Simulation summary

Crystal & Space group & System & observed & Functional & Result \\
\hline
Cd3Pb4S3Se4 & R3m & - & - & GGA-PBEsol & electron effective mass 0.20 m_e \\
Co$_{2}$B (dicobalt boride) & I4/mcm, no. 140 & - & ordered moment 0.8 μB (tetragonal CuAl2-type, for Co) & r²SCAN & electronic DOS in a window of about ±0.4 eV centered on the Fermi energy 0.666 states/eV per atom; spin polarisation in the vicinity of the Fermi level -58.31 %; maximum local spin moment 1.388 μ_B \\
MnP-type zirconium monotelluride & Pnma, no. 62 & - & - & GGA-PBEsol & electronic DOS in a window of about ±0.4 eV centered on the Fermi energy 0.482 states/eV per atom \\
BeCdGe$_{2}$P$_{4}$ & I$\bar{4}$, no. 82 & - & - & r²SCAN & Fröhlich coupling constant α for electrons 0.129; polaronic binding energy of a conduction electron 5.9 meV; polaron effective mass m*$_{p}$ (electron) 0.28 m_e; Fröhlich electron-phonon coupling parameter for holes 0.149; binding energy E$_{pol}$ of a hole polaron 6.9 meV; polaron mass for holes 0.35 m_e \\
LaPtCrO$_{6}$ & P$\bar{3}$1c, no. 163 & - & - & r²SCAN & valence-band hole effective mass within the ab plane 3.7 m_e; hole mass parallel to the c-axis 22 m_e \\
Y2(CN2)3 & R-3c & (01-12) surface, ending in N over C, from the bulk band edges & - & r²SCAN & surface ionization energy 6.5 eV \\
KTl$_{2}$Ni$_{2}$F$_{7}$ & I4/mmm, no. 139 & - & - & r2SCAN+U & m*$_{DOS}$ (electrons) 2.7 m_e; effective density of states for electrons at T = 300 K 1.1e+20 per cm³; splitting between the lowest CB and the next like-spin CB 0.00 eV; hole effective mass 2.0 m_e; hole DOS mass m$_{dh}$ 5.9 m_e; N$_{v}$ at 300 K 3.6e+20 per cm³ \\
SbAsSe & P4/nmm, no. 129 & - & - & mBEEF & electronic DOS in a window of about ±0.2 eV centered on the Fermi energy 0.341 states/eV per atom \\